According to r2SCAN+rVV10, TaS2 [C2/m] has an E_form of -1.19 eV/atom. Experimentally, TaS2 (P63/mmc) has a formation enthalpy of -354 kJ/mol (powder, Kubaschewski's thermochemical tables).
At the r²SCAN level, Cr3Ni12In [#123] shows an E_form of 0.01 eV/atom.
At the HSE06+D3 level, (AsSF3)(NSF3)15 [#8] shows an E_form of -0.85 eV/atom.
According to r²SCAN, La2U2S9 [#51] has an E_form of -1.81 eV/atom.